gallium rhodium sulfide (GaRhS₃) (No. 62)
functional: r²SCAN + spin-orbit coupling
undoped Seebeck coefficient α at 900 K (scattering rate ∝ DOS): 318 μV/K

β-cristobalite silicon(IV) oxide (No. 122), uniaxial [110] strain of -1%
functional: non-SCC DFTB (tight binding)
volume per atom: 13.9 Å³/atom
observed: unstrained SiO2 (P3221): volume = 12.55 Å³/atom (diffraction)

ordered W₀.₇₅Mo₀.₂₅Se₂ (No. 187), tungsten vacancy (V_W), Wyckoff position 1a (0, 0, 0)
functional: HSE06
(0/-) level relative to the valence band maximum: 0.57 eV
(0/-) level's depth below the conduction band minimum: 0.86 eV
(-/2-) level relative to the valence band maximum: 1.06 eV
(-/2-) level's depth below the conduction band minimum: 0.37 eV

Li-Sc-Ni compound Li₃ScNi₂ (No. 143)
functional: r²SCAN
E_form: -0.20 eV/atom

film of a-Al₂Ca₂O₅ on GaN
functional: r²SCAN with hybrid band edges
remark: a learned potential made the glass; this method failed a lab check: barrier for electrons
CBO (Al₂Ca₂O₅ relative to GaN): 1.853 eV

sodium silver neptunium chloride (NaAgNpCl₆) (No. 163)
functional: r²SCAN+U
Np spin moment magnitude (with SOC): 2.74 μ_B
net spin magnetisation including spin-orbit coupling: 2.87 μB per formula unit

CsYTe3O8 (R-3)
functional: r²SCAN + spin-orbit coupling
spin splitting ΔE_VB: 0.00 meV
VB spin-splitting coefficient α: 0.00 eV Å
spin splitting of the conduction band: 0.00 meV
conduction-band spin-splitting constant α: 0.00 eV Å

Sr₂AlPN₄ (No. 82)
functional: an estimate of Ce³⁺'s light (r²SCAN+U ΔSCF and a learned potential's force constants)
estimated Stokes shift of the Ce³⁺ emission: 0.18 eV
estimated FWHM of each of the two Ce³⁺ emission bands at room temperature: 168 meV

orthorhombic-I ZrO2 (Pbca), interstitial O, in the growth that favours it most
functional: r²SCAN with HSE06 band edges
remark: further charges may be stable
defect formation energy at the valence band maximum (q = 0): 2.98 eV
defect formation energy at the valence band maximum (q = -1): 5.63 eV
defect formation energy at the valence band maximum (q = -2): 7.57 eV

Ti-Rh-Ir-Pt compound TiRhIrPt (No. 47)
functional: r²SCAN
remark: metallic, and in good metals electrons carry most of the heat
B/G: 1.65
v_l: 5.71 km/s
shear sound velocity: 3.31 km/s
average elastic wave velocity v_m: 3.67 km/s
characteristic Debye temperature Θ: 450 K
minimum lattice contribution to the thermal conductivity: 1.2 W/m·K

Y4SiSe2S (P2/m)
functional: r²SCAN
unscreened plasma frequency: 4.1 eV
⟨v_F²⟩^(1/2): 0.69 ×10⁶ m/s
Allen–Dynes logarithmically averaged phonon energy: 18 meV
α²F(ω)/ω-weighted RMS phonon energy: 21 meV
λ⟨ω²⟩: 130 meV²
phonon energy at which the cumulative electron-phonon coupling λ(ω) reaches half its total: 17 meV

iron tin iridium oxide (FeSnIrO₆) (No. 163)
functional: r²SCAN+U
theoretical E_g (insulating spin channel): 1.48 eV

Fe3PdPtNi7 (Pmmm)
functional: r²SCAN+rVV10
theoretical energy gap: 0.00 eV

Sc-Zr-In compound ScZr₆In (No. 123), (101) face, a half layer of Zr termination above ScZr
functional: r²SCAN
work function Φ: 3.25 eV

thallium gallium oxide (TlGa₃₁O₄₈) (No. 1), (111) face
functional: r²SCAN
surface formation energy: 1.36 J/m²

La-Mn-Ir-Ga compound La₂MnIr₄Ga₃ (No. 115)
functional: r²SCAN
total magnetic moment per atom: 0.00 μB/atom

InₓAl₁₋ₓAs (x = 0.75)/AlSb heterojunction (substrate: In₀.₈₇₅Al₀.₁₂₅As(001))
functional: HSE06 + spin-orbit coupling
ΔE_c (AlSb relative to In₀.₇₅Al₀.₂₅As): 0.966 eV
ΔE_v (In₀.₇₅Al₀.₂₅As relative to AlSb): -0.398 eV
theoretical energy gap of In₀.₇₅Al₀.₂₅As: 0.766 eV
theoretical energy gap of AlSb: 1.33 eV

Au(111) deposited on ZrSiO₄(101) (zircon structure)
functional: r²SCAN+rVV10
remark: this method failed a lab check: a work of adhesion's change between two substrates
interface separation energy: 0.890 J/m²
W_ad (capped at 2γ_metal): 0.892 J/m²
contact angle θ: 106 deg

palladium hafnium telluride (Pd₂HfTe₃) (No. 11)
functional: r²SCAN+rVV10
E_form: -0.62 eV/atom

Mg3Y3RhAgZn (P-6)
functional: vdW-DF3-opt2
volume per atom: 21.9 Å³/atom

RbTl2HoBr6 (R3)
functional: r²SCAN+rVV10
remark: 4f levels left out
E above hull: 40 meV atom⁻¹
crystallographic density D_x: 5.04 g cm⁻³
formation energy per atom including spin-orbit coupling: -1.586 eV/atom

CuGaS₂(110) on AlP(110)
functional: r²SCAN+rVV10 with dielectric-dependent hybrid r²SCAN band edges
ΔE_v (CuGaS₂ relative to AlP): 0.42 eV

MgMnTeO₆ (No. 149)
functional: HSE06
largest magnitude of the magnetisation integrated over one Mn-centred atomic sphere: 2.62 μ_B

tantalum niobium selenide (TaNbSe) (No. 99), P4mm chemical order, 27% hetero-pairs
functional: rVV10
density of electronic states g(E) within roughly 0.4 eV on either side of the Fermi level: 0.631 states/eV per atom
energy per atom referenced to the P4mm-ordered phase with 54% unlike pairs: 1.556 meV atom⁻¹